{"compound": "SnGe3", "space_group": "No. 115", "method": "HSE06 hybrid DFT", "density of states within about 0.2 eV of the Fermi level [states/eV per atom]": 0.010}
{"compound": "Ta2MoGa", "space_group": "P4/mmm", "method": "r2SCAN+SOC", "density of states within about 0.2 eV of the Fermi level [states/eV per atom]": 0.570}
{"compound": "SrSi6", "space_group": "P4/mmm", "method": "AM05", "density of states within about 0.2 eV of the Fermi level [states/eV per atom]": 0.543}
{"compound": "BePbSb2", "space_group": "No. 122", "system": "-1% biaxial strain in the (100) plane", "method": "r2SCAN-L", "density of states within about 0.2 eV of the Fermi level [states/eV per atom]": 0.120, "energy relative to the unstrained cell [meV/atom]": 1.261, "mean in-plane stress, positive in tension [GPa]": -0.701}
{"compound": "LaAu2Li2", "space_group": "I4/mmm", "method": "GAM", "density of states within about 0.2 eV of the Fermi level [states/eV per atom]": 0.748}
{"compound": "USiS(1 0 0) slab", "space_group": "No. 129", "system": "5.6 Å film", "method": "DFT-LDA", "density of states within about 0.2 eV of the Fermi level [states/eV per atom]": 2.224, "spin polarisation near the Fermi level [%]": 61.90, "largest spin moment on one atom [μB]": 1.591}
{"compound": "Fe2AlB2 MAB phase", "system": "+3.6% uniaxial strain along [100]", "method": "r2SCAN+SOC", "density of states within about 0.2 eV of the Fermi level [states/eV per atom]": 0.162, "largest spin moment on one atom [μB]": 1.604, "largest orbital moment on one atom, in size [μB]": 0.009, "measured": "unstrained Fe2AlB2 (orthorhombic Fe2AlB2 type, Cmmm): ordered moment = 1.4 μB (for Fe, neutron powder diffraction)"}
{"compound": "Pt5In", "system": "(010) film, about 8 Å thick ({110} on the underlying cubic axes), with Rh for the outermost Pt", "method": "MS-PBEl", "density of states within about 0.2 eV of the Fermi level [states/eV per atom]": 1.162, "spin polarisation near the Fermi level [%]": 5.24, "largest spin moment on one atom [μB]": 0.492}